Calculated properties

| crystal | space group | case | method | remark | result | measured |
|---|---|---|---|---|---|---|
| As4Se3 | R-3m | - | r²SCAN+D3(BJ) | - | lowest optical phonon at the zone centre (negative if imaginary) 24.26 cm⁻¹ | - |
| CePt2 | Fd-3m | - | r²SCAN | - | net moment 0.3 μB per atom | - |
| AgAuS4 | P2/c | - | r²SCAN | - | rms displacement at 298 K (S, a) 0.105 Å; rms displacement at 298 K (S, b) 0.126 Å; rms displacement at 298 K (S, c) 0.102 Å | - |
| Y4RuAl | C2/c | - | r²SCAN | - | mean Bader charge (Y) 1.20 e; mean Bader charge (Ru) -2.47 e; mean Bader charge (Al) -2.32 e | - |
| Nb7Fe3B8 | P6/mmm | - | r²SCAN | - | reflectance (450 nm) 50 %; reflectance (550 nm) 51 %; reflectance (633 nm) 53 %; reflectance (650 nm) 53 % | - |
| C14H22CoN4O10 | P-1 | - | r²SCAN+rVV10 | - | magnetisation 0.079 T | - |
| bilayer strontium ruthenate | Ccce | - | r²SCAN | - | volume 13 Å³ per atom | Sr3Ru2O7 (I4/mmm): volume 12.96 Å³/atom (diffraction) |
| BaFeTeO6 | C2 | (001) surface, ending in half a plane of Ba over O, from the bulk band edges | HSE | - | surface electron affinity 2.4 eV | - |
| Ra2Fe(HP2O7)(P2O7) | P1 | - | r²SCAN+U | - | net moment 0.0 μB per atom | - |
| bismuth ferrite | P4mm | uniaxial strain ∥ [100]: +3%, transverse dimensions constant | rev-vdW-DF2 | - | mean electron mass 1.96 electron masses | - |
| BaPdSi | P213 | - | HSE06 + spin-orbit coupling | - | undoped Seebeck coefficient (300 K) 8 μV/K; undoped Seebeck coefficient (600 K) 16 μV/K; undoped Seebeck coefficient (900 K) 22 μV/K | - |
| PtAg2Zn5 | I4/mmm | - | r²SCAN | - | unscreened plasma energy of free electrons 7.59 eV; least unscreened plasma energy over polarisations 6.87 eV; lowest plasmon 11.31 eV; plasmonic quality −ε1/ε2 at 633 nm 1.0; sunlight absorbed by an opaque piece 23 %; daylight through a 10 nm film 33 % | - |
| Al(110)/BaMg2Bi2(10-11) interface, coincidence cell 4 | - | - | r²SCAN+rVV10 | - | shortest distance across 2.96 Å; interface dipole 1.00 eV | - |
| Sc3TaFe8 | P3m1 | - | r²SCAN | - | site moments (Ta) -0.94 μB | - |
| Sr8AgGa2 | C2/m | - | r²SCAN | - | elastic constant (C11) 24.7 GPa; elastic constant (C12) 13.0 GPa; elastic constant (C13) 12.2 GPa; elastic constant (C22) 37.0 GPa; elastic constant (C23) 14.0 GPa; elastic constant (C33) 31.9 GPa | - |
| amorphous Al0.64Si0.29Mg0.07O1.61 | - | - | r²SCAN+rVV10 | a learned potential made the glass; this method failed its lab check; its conductivities tend to be low | Allen-Feldman thermal conductivity (600 K) 1.51 W/(m K) | - |